Simulation summary

Calculations on LaYIrI (P-3m1) with r²SCAN+rVV10 yield a mass density of 7.66 g/cm³, an energy relative to competing phases of 24 meV per atom, a cohesive energy per atom of 5.56 eV/atom and a density of states at the Fermi level of 0.26 per eV per atom.
Calculations on hexagonal Ta2TiCN2 (No. 187) with PBEsol yield a mass density of 11.85 g/cm³, a mean nearest-neighbor separation of 2.191 Å, a length of lattice vector a of 2.946 Å, a unit cell dimension c of 8.386 Å and an average of the 6 shortest interatomic distances from the Ti site of 2.165 Å.
Calculations on orthorhombic KCrCl3 (No. 62) with PBE yield a mass density of 2.58 g/cm³, an energy relative to competing phases of 108 meV per atom and a cohesive energy per atom of 3.21 eV/atom.
Calculations on monoclinic Cs2NaNiF6 (No. 12) with r²SCAN+U yield a mass density of 4.61 g/cm³.
Calculations on Ba2CuSi (Pmmn) with r2SCAN yield a mass density of 4.94 g/cm³, an energy relative to competing phases of 29 meV per atom, a cohesive energy per atom of 3.46 eV/atom and a density of states at the Fermi level of 0.51 per eV per atom.
With r2SCAN, we obtain for KCr2O4 (P21/m) a mass density of 3.72 g/cm³, a cohesive energy per atom of 5.00 eV/atom and a density of states at the Fermi level of 0.56 per eV per atom.
With r2SCAN, we obtain for orthorhombic LiB2C2 (No. 58) a mass density of 1.95 g/cm³, an energy relative to competing phases of 216 meV per atom, a cohesive energy per atom of 5.92 eV/atom and a density of states at the Fermi level of 0.23 per eV per atom.
Calculations on monoclinic ScOF (No. 14) with vdW-DF3-opt2 yield a mass density of 3.87 g/cm³ and an energy relative to competing phases of -42 meV per atom.
With r2SCAN, we obtain for FeOCl-type TiNBr a mass density of 4.12 g/cm³ and a cohesive energy per atom of 5.21 eV/atom.
With r2SCAN, we obtain for monoclinic Na2CrCl4 (No. 14) a mass density of 2.53 g/cm³, an energy relative to competing phases of 5 meV per atom and a cohesive energy per atom of 3.34 eV/atom.
Calculations on monoclinic Na2ZrSe3 (No. 12) with r2SCAN yield a mass density of 4.32 g/cm³ and a cohesive energy per atom of 4.12 eV/atom.
In experiments on AgInS2 (R-3m), a = 3.772, c = 19.349 Å (293 K, synchrotron powder X-ray diffraction). In experiments on AgInS2 (chalcopyrite, I-42d), the density is 4.97 g/cm³. Calculations on rhombohedral AgInS2 (No. 166) with PBEsol yield a mass density of 6.215 g/cm³, a mean nearest-neighbor separation of 2.661 Å, a length of lattice vector a of 3.761 Å, a unit cell dimension c of 18.77 Å and an average of the 6 shortest interatomic distances from the Ag site of 2.707 Å.